## NbAlCa₂O₆ (space group #87), fixed Sr₂AlNbO₆ cell
optPBE-vdW results
remark: without LO-TO splitting
maximum zone-center phonon frequency (no LO-TO splitting): 764 cm⁻¹

## KLiTe (space group P-6m2)
DFT (PBEsol) results
remark: without LO-TO splitting
maximum zone-center phonon frequency (no LO-TO splitting): 357 cm⁻¹

## Ni₂NbSi₂ (space group #139), fixed ZrNi₂Si₂ cell
DFT (PBEsol) results
remark: without LO-TO splitting
maximum zone-center phonon frequency (no LO-TO splitting): 514 cm⁻¹

## danburite (CaSi₂B₂O₈)
r2SCAN meta-GGA results
remark: without LO-TO splitting
maximum zone-center phonon frequency (no LO-TO splitting): 1177 cm⁻¹
observed: highest zone-centre phonon 1175 cm⁻¹ (Raman)

## MoPt2Au2 (space group P-3m1), +2% uniaxial strain along [1-100]
HSE06 hybrid DFT results
remark: without LO-TO splitting
maximum zone-center phonon frequency (no LO-TO splitting): 242 cm⁻¹

## PbK₂F₂Cl₂ (space group #139)
DFT (PBEsol) results
remark: without LO-TO splitting
maximum zone-center phonon frequency (no LO-TO splitting): 218 cm⁻¹

## Pd2Au3AgIn3 (space group P-62m)
PET-MAD-S 1.6 (machine-learned potential) results
remark: without LO-TO splitting
maximum zone-center phonon frequency (no LO-TO splitting): 161 cm⁻¹

## V4Rh (space group I4/m), on the lattice of Ta4Rh
SevenNet-l3i5 (machine-learned potential) results
remark: doubtful: it relaxed to a cell whose proportions differ from the given one's by over 8%; without LO-TO splitting
maximum zone-center phonon frequency (no LO-TO splitting): 175 cm⁻¹

## UO₂(H₂AsO₄)₂·H₂O (space group #15)
r²SCAN+rVV10 results
remark: without LO-TO splitting
maximum zone-center phonon frequency (no LO-TO splitting): 3747 cm⁻¹

## ScSF (space group #129), fixed YSF cell
GAM results
remark: without LO-TO splitting
maximum zone-center phonon frequency (no LO-TO splitting): 300 cm⁻¹

## (CH₇N₄)₂(C₃H₂N₈) (space group #4)
r2SCAN meta-GGA results
remark: without LO-TO splitting
maximum zone-center phonon frequency (no LO-TO splitting): 3591 cm⁻¹

## AlIn₃P₃As (space group #38), (010)-plane biaxial strain: +1.2%
r2SCAN meta-GGA results
remark: without LO-TO splitting
maximum zone-center phonon frequency (no LO-TO splitting): 393 cm⁻¹

## CdCu₂SiSeTe₃ (space group #8)
DFT (PBEsol) results
remark: without LO-TO splitting
maximum zone-center phonon frequency (no LO-TO splitting): 365 cm⁻¹

## Co2AgAl (space group P4/mmm)
DFT (PBEsol) results
remark: without LO-TO splitting
maximum zone-center phonon frequency (no LO-TO splitting): 305 cm⁻¹

## Sn₂GeSe₃ (space group #156), (112̄0)-plane biaxial strain: -0.8%
MACE-MPA-0 (machine-learned potential) results
remark: without LO-TO splitting
maximum zone-center phonon frequency (no LO-TO splitting): 167 cm⁻¹

## AuAg₃F₆ (space group #14)
r2SCAN meta-GGA results
remark: has imaginary modes; without LO-TO splitting
maximum zone-center phonon frequency (no LO-TO splitting): 550 cm⁻¹

## Pb₂CaSrO₆ (space group #26)
HSE06 hybrid DFT results
remark: without LO-TO splitting
maximum zone-center phonon frequency (no LO-TO splitting): 633 cm⁻¹

## A15 IrV₃, (111)-plane biaxial strain: +1.2%
PET-OMAD-S (machine-learned potential) results
remark: without LO-TO splitting
maximum zone-center phonon frequency (no LO-TO splitting): 308 cm⁻¹

## Y₆Ge₃Se₂S (space group #12), (001)-plane biaxial strain: +1.5%
SevenNet-l3i5 (machine-learned potential) results
remark: without LO-TO splitting
maximum zone-center phonon frequency (no LO-TO splitting): 192 cm⁻¹

## Pb₂Cd₂STe₃ (space group #156)
r2SCAN meta-GGA results
remark: without LO-TO splitting
maximum zone-center phonon frequency (no LO-TO splitting): 250 cm⁻¹

## purple plague (AuAl2) (space group Fm-3m), +2.4% biaxial strain in the (001) plane, other dimensions held
HSE06 hybrid DFT results
remark: without LO-TO splitting
maximum zone-center phonon frequency (no LO-TO splitting): 246 cm⁻¹

## manganese(II,III) oxide (Mn₃O₄) (space group #88)
r²SCAN+U results
remark: without LO-TO splitting
maximum zone-center phonon frequency (no LO-TO splitting): 615 cm⁻¹
observed: Mn3O4 (tetragonal spinel, I41/amd): highest zone-centre phonon 660 cm⁻¹ (single crystal, 300 K, Raman scattering)

## InCdAsS (space group #160)
r2SCAN meta-GGA results
remark: without LO-TO splitting
maximum zone-center phonon frequency (no LO-TO splitting): 273 cm⁻¹

## B2 rhodium aluminide, (111) biaxial strain, ε_∥ = +2%, ε_⊥ = 0
optPBE-vdW results
remark: without LO-TO splitting
maximum zone-center phonon frequency (no LO-TO splitting): 262 cm⁻¹

## Zr4Nb4SiGe3 (space group I4mm)
r2SCAN meta-GGA results
remark: without LO-TO splitting
maximum zone-center phonon frequency (no LO-TO splitting): 346 cm⁻¹

## Ga₂InBAs₃P (space group #8)
PET-OMAD-S (machine-learned potential) results
remark: without LO-TO splitting
maximum zone-center phonon frequency (no LO-TO splitting): 607 cm⁻¹

## HgPb₃Se₄ (space group #123)
DFT (PBEsol) results
remark: without LO-TO splitting
maximum zone-center phonon frequency (no LO-TO splitting): 153 cm⁻¹

## Ru₅NbSi₄ (space group #123)
PET-MAD-S 1.6 (machine-learned potential) results
remark: without LO-TO splitting
maximum zone-center phonon frequency (no LO-TO splitting): 429 cm⁻¹

## Zr₃S₂Se₄ (space group #164), (0001)-plane biaxial strain: +1%
rVV10+SOC results
remark: without LO-TO splitting
maximum zone-center phonon frequency (no LO-TO splitting): 298 cm⁻¹

## BiAg₂F₆ (space group #31)
r2SCAN meta-GGA results
remark: without LO-TO splitting
maximum zone-center phonon frequency (no LO-TO splitting): 386 cm⁻¹

## In₅La₃O₁₂ (space group #230)
r2SCAN meta-GGA results
remark: without LO-TO splitting
maximum zone-center phonon frequency (no LO-TO splitting): 654 cm⁻¹

## WFr₂OCl₅ (space group #107), at 2 GPa
PET-MAD-S 1.6 (machine-learned potential) results
remark: without LO-TO splitting
maximum zone-center phonon frequency (no LO-TO splitting): 958 cm⁻¹